Computed values

compound  symmetry  method  remark  result  lab value
fcc gold (Au)  -  r2SCAN meta-GGA  -  isochoric heat capacity (50 K) 16.1 J/(mol K); isochoric heat capacity (100 K) 22.0 J/(mol K); isochoric heat capacity (200 K) 24.1 J/(mol K); isochoric heat capacity (298 K) 24.6 J/(mol K); isochoric heat capacity (600 K) 24.9 J/(mol K); isochoric heat capacity (1000 K) 24.9 J/(mol K)  heat capacity = 25.2 J/(mol K) (293 K, pure)
RhInGe  No. 189  r2SCAN meta-GGA  -  energy above hull 129 meV/atom; cohesive energy 4.21 eV/atom; states at Fermi level 0.39 per eV per atom; unenhanced Sommerfeld coefficient 2.76 mJ/(mol K²); density 9.32 g/cm³  -
Co6ZnGaGe4  No. 191  PBEsol+DMFT  -  electronic heat capacity coefficient γ 41.93 mJ/(mol K²)  -
82.4SiO2-17.6B2O3 glass (mol%)  -  r²SCAN+rVV10  a learned potential made the glass  vibrational entropy at 300 K 1.67 k_B per atom; zero-point energy 112 meV/atom  -
V2MoCr2  No. 166  r2SCAN meta-GGA  -  energy above hull 103 meV/atom; cohesive energy 4.35 eV/atom; states at Fermi level 0.57 per eV per atom; unenhanced Sommerfeld coefficient 6.75 mJ/(mol K²); density 7.75 g/cm³  -
MnIn2AlS6  No. 15  r2SCAN meta-GGA  -  vibrational entropy (50 K) 34 J/(mol K); vibrational entropy (100 K) 97 J/(mol K); vibrational entropy (200 K) 212 J/(mol K); vibrational entropy (298 K) 298 J/(mol K); vibrational entropy (600 K) 462 J/(mol K); vibrational entropy (1000 K) 587 J/(mol K)  -
RuIr2CuAl4  P4mm  PBEsol+DMFT  -  electronic heat capacity coefficient γ 4.320 mJ/(mol K²)  -
Mg2MnTaO6  No. 1  r²SCAN+U  -  vibrational entropy (50 K) 6 J/(mol K); vibrational entropy (100 K) 31 J/(mol K); vibrational entropy (200 K) 101 J/(mol K); vibrational entropy (298 K) 167 J/(mol K); vibrational entropy (600 K) 315 J/(mol K); vibrational entropy (1000 K) 436 J/(mol K)  -
body-centered cubic tantalum  -  PBEsol + spin-orbit coupling  -  gap spread 26 %; London penetration depth 31 nm; coherence length 54 nm; Sommerfeld coefficient with phonon enhancement 6.0 mJ/(K² mol of formula units); states of both spins at Fermi level 1.30 per eV per atom; plasma energy 8.9 eV  Sommerfeld coefficient = 5.9 mJ/(mol K²) (bcc), plasma energy = 7.2 eV (295 K, Drude fit)
CrTiN2  No. 166  r²SCAN, harmonic, at constant volume  -  harmonic heat capacity at 298 K by r2SCAN 73.2 J/(mol K)  -
CaAs2O6  P-31m  r²SCAN, quasi-harmonic to first order, at constant pressure, with the electrons' part, if any  -  heat capacity at constant pressure at 300 K by r2SCAN 156.6 J/(mol K)  -
Au2RhIn  No. 123  r2SCAN meta-GGA  -  energy above hull 17 meV/atom; cohesive energy 3.91 eV/atom; states at Fermi level 0.22 per eV per atom; unenhanced Sommerfeld coefficient 2.08 mJ/(mol K²); density 14.92 g/cm³; formation energy with spin-orbit coupling -0.252 eV/atom  -
Si0.62B0.28Ca0.1O0.573N0.791 glass  -  r²SCAN+rVV10  a learned potential made the glass  vibrational entropy at 300 K 1.42 k_B per atom; zero-point energy 112 meV/atom  -
Ca2Ni3ZnAs4  No. 115  r2SCAN meta-GGA  -  energy above hull 52 meV/atom; cohesive energy 3.80 eV/atom; states at Fermi level 0.31 per eV per atom; unenhanced Sommerfeld coefficient 7.3 mJ/(mol K²); density 6.12 g/cm³  -
Fe2As3S  No. 6  r2SCAN meta-GGA  -  energy above hull 26 meV/atom; cohesive energy 3.71 eV/atom; states at Fermi level 0.19 per eV per atom; unenhanced Sommerfeld coefficient 2.64 mJ/(mol K²); density 6.81 g/cm³  -
BaYAgS3  Cmcm  r2SCAN meta-GGA  -  isochoric heat capacity (50 K) 51.0 J/(mol K); isochoric heat capacity (100 K) 97.2 J/(mol K); isochoric heat capacity (200 K) 131.4 J/(mol K); isochoric heat capacity (298 K) 141.0 J/(mol K); isochoric heat capacity (600 K) 147.6 J/(mol K); isochoric heat capacity (1000 K) 148.8 J/(mol K)  -